DFT results

orthorhombic Pt<sub>2</sub>B (Pnnm, No. 58) was studied in DFT (r2SCAN), where its net spin moment equals 0.00 μ_B/atom.
Within DFT (LDA), inverse perovskite Ti<sub>3</sub>InC is found to have an electronic DOS in a window of about ±0.2 eV centered on the Fermi energy of 0.672 states/eV per atom.
Within PW91, RuAl (Pm-3m) (on the lattice of RuSi) is found to have an electronic DOS in a window of about ±0.2 eV centered on the Fermi energy of 0.745 states/eV per atom, an average electron speed at the Fermi level of 5.854 10⁵ m/s, an isotropically averaged Drude plasma energy of 8.085 eV and an orientationally averaged ρλ figure of merit of 5.440 10⁻¹⁶ Ω m².
berndtite (tin(IV) sulfide) (P-3m1, No. 164) (-3% biaxial strain in the (0001) plane, other dimensions held) was studied in r2SCAN+D3(BJ), where its theoretical band gap equals 1.76 eV. Experimentally, unstrained SnS2 (P-3m1) has a band gap of 2.28 eV (single crystal, XPS and inverse photoemission).
Within DFT (PBEsol), orthorhombic WMoCSi (Pmm2, No. 25) is found to have a lowest q = 0 optical phonon frequency ν<sub>opt</sub> (minus sign if imaginary) of 116.4 cm^-1.
rhombohedral ordered Mg<sub>0.5</sub>Zn<sub>0.5</sub>SnO<sub>3</sub> (R3, No. 146) (+1.5% biaxial strain in the (0001) plane, other dimensions held) was studied in r2SCAN+D3(BJ), where its CBM effective mass equals 0.25 m_e.
Within DFT (PBEsol), tetragonal ordered Ga<sub>0.5</sub>Al<sub>0.5</sub>N (P4/nmm, No. 129) (remark: doubtful) is found to have a CBM effective mass of 0.32 m_e.
Within r2SCAN+rVV10, Hf2Ir (I4/mcm) is found to have an electronic DOS in a window of about ±0.4 eV centered on the Fermi energy of 0.840 states/eV per atom.
cubic ordered AlSb<sub>0.75</sub>As<sub>0.25</sub> (P-43m, No. 215) was studied in DFT (LDA), where its hole effective mass m<sub>h</sub>* harmonically averaged over directions equals 0.189 m_e, its isotropic shear modulus μ (Hill approximation) equals 34.36 GPa, its isotropic Young's modulus in the Voigt–Reuss–Hill (VRH) scheme equals 86.57 GPa, its ω<sub>max</sub>(Γ) of the simulation cell equals 359.7 cm^-1, its mixing enthalpy with respect to F-43m AlAs and F-43m AlSb equals 23.46 meV per atom and its Poisson's ratio (Hill) equals 0.260.
Within DFT (PBEsol), antifluorite Na2S (Fm-3m) (-1.5% biaxial strain in the (110) plane) is found to have a cell volume per atom of 22.4 Å3/atom. In experiments on unstrained Na2S (Fm-3m), the volume is 23.39 Å³/atom (diffraction).
Within HSE (33% exact exchange) defect energies in mass action, GaP with 45% InP, doped with 10^18.85 cm⁻³ Mg and 10^18.8 cm⁻³ Te, grown at 1000 °C with anion share 0.5 and 10^−1 bar of hydrogen, annealed at 475 °C is found to have a log₁₀ of the hole density in cm⁻³ of 17.87.
orthorhombic CaThF<sub>6</sub> (Cmmm, No. 65) was studied in DFT (PBEsol), where its cell volume per atom equals 12.5 Å3/atom.
trigonal MgGe<sub>2</sub>As<sub>2</sub>S<sub>2</sub> (P-3m1, No. 164) was studied in r2SCAN+rVV10, where its hole effective mass in the lightest direction equals 0.54 m_e, its largest principal effective mass of holes equals 2.09 m_e, its density of states effective mass of holes m<sub>dh</sub> equals 1.24 m_e, its vertical energy spacing from the valence band edge to the next band below equals 0.00 eV, its minimum splitting between the top two valence bands near the VBM equals 0.00 eV and its splitting between the spin-up and spin-down valence band maxima equals 0.00 eV.
rhombohedral ordered In<sub>0.5</sub>Al<sub>0.5</sub>N (R3m, No. 160) (+1% biaxial strain in the (0001) plane) was studied in DFT (PBEsol), where its elastic stiffness constant C<sub>33</sub> equals 328.0 GPa, its elastic stiffness constant C<sub>44</sub> equals 62.86 GPa, its strain energy equals 2.425 meV per atom, its direction-averaged in-plane stress σ<sub>ip</sub> (positive for tension) equals 3.243 GPa, its Poisson's ratio (Hill) equals 0.291 and its longitudinal sound speed in the polycrystalline material equals 6.832 km/s.
Within DFT (r2SCAN), orthorhombic MgPH<sub>2</sub>Br (Pmmn, No. 59) is found to have a cell volume per atom of 21.6 Å3/atom.
Within DFT (r2SCAN), ScIr3B (Pm-3m) is found to have a r2SCAN electron-phonon resistivity at room temperature in the lowest-resistivity direction of 28.22 uOhm cm, a ρ<sub>max</sub>/ρ<sub>min</sub> over crystal directions in r2SCAN of 1, an electrical resistivity due to phonon scattering at 77 K, calculated with Ziman's formula and the r2SCAN functional of 5.47 uOhm cm, a temperature coefficient of the phonon-limited resistivity at room temperature in r2SCAN of 0.35 % per K, a Drude scattering time τ at room temperature of 10.4 fs and a Drude plasma frequency calculated with r2SCAN of 4.08 eV.
Within PBE+D3, a two-dimensional structure of monoclinic Sb<sub>2</sub>OTe<sub>2</sub> (C2/m, No. 12) (2 layers) is found to have a cleavage energy E<sub>cl</sub> of 0.42 J/m2.
monoclinic Sb<sub>3</sub>AsO<sub>6</sub> (P2<sub>1</sub>, No. 4) was studied in DFT (PBE), where its crystal density equals 4.54 g cm⁻³ and its E<sub>coh</sub> per atom equals 4.24 eV atom⁻¹.
cubic NaPb<sub>3</sub> (Pm-3m, No. 221) was studied in PET-OMAD-S (machine-learned potential), where its lowest q = 0 optical phonon frequency ν<sub>opt</sub> (minus sign if imaginary) equals 37.26 cm^-1.
Within rev-vdW-DF2, trigonal ordered Ga<sub>0.75</sub>Al<sub>0.25</sub>Se (P3m1, No. 156) is found to have a net spin moment of 0.00 μ_B/atom.
Within r2SCAN+D4, monoclinic ordered W<sub>0.5</sub>Mo<sub>0.5</sub>O<sub>3</sub> (P2<sub>1</sub>/m, No. 11) is found to have a net spin moment of 0.00 μ_B/atom.
Within DFT (r2SCAN), TaNbB4 (P6/mmm) is found to have a net spin moment of 0.00 μ_B/atom.
Within VASP (PBEsol with hybrid band edges), Be-doped GaP (10^17 cm⁻³) grown at 1000 °C with an anion share of 0.65 is found to have a log₁₀ of the hole density in cm⁻³ of 16.98, a thermal ionisation energy of the acceptor of 0.0392 eV and a supersaturation in energy terms of -1.16 eV.
Within DFT (r2SCAN), CsTlMoO4 (I-4) is found to have a high-frequency dielectric constant of 2.99, a frequency of the lowest-lying optic mode at the zone centre of 43 cm^-1 and a highest Γ-point phonon frequency including LO–TO splitting of 891 cm^-1.